Within r²SCAN+rVV10 shifted to the HSE06 gap, ZrPr₃Rb₃S₈ in R3̄m is found to have a refractive index at 589 nm (across c) of 2.42 and a refractive index at 589 nm (along c) of 2.20.
CdMgBaAs₂ in P3m1 was studied in r²SCAN+rVV10 shifted to the HSE06 gap, where its refractive index at 589 nm (across c) equals 3.60 and its refractive index at 589 nm (along c) equals 3.65.
Within r²SCAN+rVV10 shifted to the HSE06 gap, GaZn₂NaCl₆ in C2/c is found to have a refractive index at 589 nm (at 36° from c) of 1.81, a refractive index at 589 nm (at 44° from a) of 1.84 and a refractive index at 589 nm (along b) of 1.85.
VNiO₄ in Cm was studied in r²SCAN+U shifted to the HSE06 gap, where its refractive index at 589 nm (at 51° from a) equals 3.23, its refractive index at 589 nm (at 11° from c) equals 3.69 and its refractive index at 589 nm (along b) equals 3.76.
Within r²SCAN+U shifted to the HSE06 gap, W₂SnMnLi₄O₁₂ in P1 is found to have a refractive index at 589 nm (at 26° from c) of 2.36, a refractive index at 589 nm (at 19° from a) of 2.37 and a refractive index at 589 nm (at 13° from b) of 2.40.
Within r²SCAN+rVV10 shifted to the HSE06 gap, BNH₂F₂ in Cmc2₁ is found to have a refractive index at 589 nm (along a) of 1.50, a refractive index at 589 nm (along b) of 1.48 and a refractive index at 589 nm (along c) of 1.49.
Cm₂O₂(CN₂) in P3̄m1 was studied in r²SCAN shifted to the HSE06 gap, where its refractive index at 589 nm (across c) equals 2.01 and its refractive index at 589 nm (along c) equals 2.33.
Within r²SCAN shifted to the HSE06 gap, Na2GdTbO4 in I-4m2 is found to have a refractive index at 589 nm (across c) of 1.87 and a refractive index at 589 nm (along c) of 1.91.
C20H14N4O4 in P-1 was studied in r²SCAN+rVV10 shifted to the HSE06 gap, where its refractive index at 589 nm (at 25° from a) equals 1.60, its refractive index at 589 nm (at 50° from c) equals 1.98 and its refractive index at 589 nm (at 40° from b) equals 3.47.
K₃O₄Cl in Immm was studied in r²SCAN shifted to the HSE06 gap, where its refractive index at 589 nm (along a) equals 1.58, its refractive index at 589 nm (along b) equals 1.74 and its refractive index at 589 nm (along c) equals 1.95.
Ni3Se4O10Cl2 in C2/m was studied in r²SCAN+U shifted to the HSE06 gap, where its refractive index at 589 nm (at 28° from c) equals 1.86, its refractive index at 589 nm (along b) equals 2.01 and its refractive index at 589 nm (at 45° from a) equals 2.05.
2H-MoSe₂ was studied in r²SCAN+rVV10 shifted to the HSE06 gap, where its refractive index at 589 nm (across c) equals 4.79 and its refractive index at 589 nm (along c) equals 3.43. Experimentally, it has a refractive index of 4.21 (layered, uniaxial, at 1550 nm, in the basal plane, spectroscopic ellipsometry) and a refractive index of 3.26 (2H, at 400 nm, Kramers-Kronig reflectivity).
Within r²SCAN+rVV10 shifted to the HSE06 gap, InScGeBr₆ in P312 is found to have a refractive index at 589 nm (across c) of 2.34 and a refractive index at 589 nm (along c) of 2.28.
Within r²SCAN+rVV10 shifted to the HSE06 gap, C11H8FNO in P-1 is found to have a refractive index at 589 nm (nearly perpendicular to the bc plane) of 1.63, a refractive index at 589 nm (at 8° from b) of 1.97 and a refractive index at 589 nm (nearly perpendicular to the ab plane) of 2.18.
NpRbS₂ in R3̄m was studied in r²SCAN+rVV10 shifted to the HSE06 gap, where its refractive index at 589 nm (across c) equals 2.73 and its refractive index at 589 nm (along c) equals 2.22.
Within r²SCAN+U+rVV10 shifted to the HSE06 gap, InMnCsBr₄ in P2₁/m is found to have a refractive index at 589 nm (along b) of 1.98, a refractive index at 589 nm (at 47° from c) of 2.02 and a refractive index at 589 nm (at 22° from a) of 2.08.
Ac2CuO4 in I4/mmm was studied in r²SCAN shifted to the HSE06 gap, where its refractive index at 589 nm (across c) equals 2.90 and its refractive index at 589 nm (along c) equals 2.20.
MnMg₂SbO₆ in P2₁/m was studied in r²SCAN+U shifted to the HSE06 gap, where its refractive index at 589 nm (at 15° from a) equals 1.93, its refractive index at 589 nm (at 20° from c) equals 2.08 and its refractive index at 589 nm (along b) equals 2.10.
Within r²SCAN+rVV10 shifted to the HSE06 gap, C30H28F4N12O6 in P-1 is found to have a refractive index at 589 nm (at 29° from b) of 1.59, a refractive index at 589 nm (at 39° from a) of 1.70 and a refractive index at 589 nm (at 29° from c) of 1.79.
Within r²SCAN+rVV10 shifted to the HSE06 gap, PuCa₂TlCl₈ in P2/m is found to have a refractive index at 589 nm (at 9° from c) of 1.71, a refractive index at 589 nm (nearly perpendicular to the bc plane) of 1.73 and a refractive index at 589 nm (along b) of 1.74.
Within r²SCAN+rVV10 shifted to the HSE06 gap, BiMg₂CaP in P3m1 is found to have a refractive index at 589 nm (across c) of 3.87 and a refractive index at 589 nm (along c) of 3.71.
Within r²SCAN+rVV10 shifted to the HSE06 gap, AmCsCl₆ in R3̄m is found to have a refractive index at 589 nm (across c) of 2.54 and a refractive index at 589 nm (along c) of 2.71.
Within r²SCAN+U shifted to the HSE06 gap, Co₂CuLi₂O₆ in C2/m is found to have a refractive index at 589 nm (perpendicular to the ab plane) of 1.87, a refractive index at 589 nm (along b) of 3.95 and a refractive index at 589 nm (along a) of 3.47.
C₅H₈N₆OS₂ in P1̄ was studied in r²SCAN+rVV10 shifted to the HSE06 gap, where its refractive index at 589 nm (at 49° from a) equals 1.66, its refractive index at 589 nm (at 32° from b) equals 1.86 and its refractive index at 589 nm (at 23° from c) equals 2.20.